| formula | symmetry | functional | result | lab value |
|---|---|---|---|---|
| TiWC | P3m1 | revPBE | atomic volume 12.8 Å³ per atom | - |
| nickel(II) tellurite | Pnma, orthorhombic | DFT-r2SCAN | maximum local magnetic moment 1.63 Bohr magnetons; saturation magnetization 0.00 T; energetic preference for ferromagnetism over the lowest-lying alternative ordering -40 meV per magnetic atom | ordered moment 1.88 μB (for Ni, along b, 2.5 K, neutron powder diffraction) |